Calculated properties

## Li3N (P6/mmm)
HSE06@PBE results
calculated band gap: 2.08 eV
lab value: band gap = 2.2 eV (300 K)

## InGaN2 (Cm), +2.4% (010) biaxial strain, out-of-plane dimension fixed
SCAN results
calculated band gap: 0.45 eV
lab value: In0.5Ga0.5N (alloy, wurtzite, P63mc): band gap = 1.75 eV (film, 295 K, optical absorption)

## HfSiC2 (P3m1), +1.6% biaxial strain in the (0001) plane, other dimensions held
HSE06@PBE results
calculated band gap: 2.13 eV

## BeTe (P63mc)
r²SCAN results
calculated band gap: 2.56 eV
lab value: BeTe (F-43m): band gap = 2.8 eV

## Tl2GeBr4Cl2 (Imm2)
HSE06 results
calculated band gap: 1.63 eV

## HgAl2(PO4)2 (I-42m)
r²SCAN results
calculated band gap: 4.89 eV

## ScTcBe2 (Fm-3m)
r²SCAN results
calculated band gap: 0.00 eV

## NaCl-type SrO, biaxially strained by -2% in the (001) plane
GW (G₀W₀@PBE) results
calculated band gap: 4.84 eV
lab value: unstrained SrO (Fm-3m): band gap = 5.8 eV